1. monoclinic SrRuF5 (space group C2/c): r2SCAN Curie–Weiss temperature -4.9 K
2. 1T-TiTe2 (space group P-3m1): r²SCAN+rVV10 shear modulus G 20.5 GPa, Young's modulus 50.3 GPa, Poisson's ratio 0.23, density 6.14 g/cm^3, bulk modulus of elasticity 27.5 GPa, A^U 1.4 [experimental value: density 6.26 g/cm³ (CdI2 type, X-ray diffraction), bulk modulus 28.6 GPa (1T, CdI2-type trigonal, powder, high-pressure synchrotron XRD)]
3. tetragonal InGaTeO6 (space group P42nm), temperature: 300: Boltzmann equation in r²SCAN average lattice thermal conductivity at 300 K (r2SCAN) 13.5 W m⁻¹ K⁻¹, lattice thermal conductivity along the least conductive direction at 300 K (BTE, r2SCAN) 13.21 W m⁻¹ K⁻¹, highest-to-lowest directional ratio of lattice thermal conductivity κl at 300 K obtained by solving the BTE with r2SCAN force constants 1.07, mean relative spectral width of the phonon modes at 300 K from Boltzmann transport theory at the r²SCAN level 1.34 %, proportion of κL due to wave-like phonon tunnelling at 300 K (Boltzmann equation, r2SCAN) 3.14 %
4. tetragonal Sc3PdAl2 (space group P4/mmm): r2SCAN mean atoms-in-molecules (AIM) basin volume for Sc 12.0 Å3, mean atoms-in-molecules (AIM) basin volume for Pd 26.0 Å3, mean atoms-in-molecules (AIM) basin volume for Al 25.4 Å3